First-principles data

formula & space group & case & functional & calculated minimum direct energy gap [eV] & experiment \\
\hline
hafnium titanate (HfTiO₄) & I4̄m2, No. 119 & - & PBE0 & 4.646 & - \\
cubic CsCdCl3 & Pm-3m & at 0.5 GPa & PBE0 & 4.138 & CsCdCl3 (P63/mmc) at ambient pressure: optical gap 4.75 eV (optical absorption) \\